First-principles data

r²SCAN gives CuAgS4 (P2/c) a cell volume per atom of 19.4 Å^3/atom.
r²SCAN gives InGa4As3Bi2 (R3m) a cell volume per atom of 27.5 Å^3/atom.
r²SCAN predicts that InRhCe (P-62m) has a cell volume per atom of 22.3 Å^3/atom.
r2SCAN+rVV10 predicts that AuZnPS4 (I-4) has a cell volume per atom of 21.2 Å^3/atom.
GFN1-xTB (tight binding) gives SnPb6Te7 (R-3m) a cell volume per atom of 29.4 Å^3/atom.
r²SCAN gives Sn4AuNi3Ce2 (P-4m2) a cell volume per atom of 20.8 Å^3/atom.
As measured, SrPo (Fm-3m) has a volume of 39.23 Å³/atom (diffraction). r²SCAN predicts that SrPo (Fm-3m) has a cell volume per atom of 40.3 Å^3/atom.
r2SCAN+rVV10 gives AlScSe3 (Cmc2_1) (no spin) a cell volume per atom of 24.9 Å^3/atom.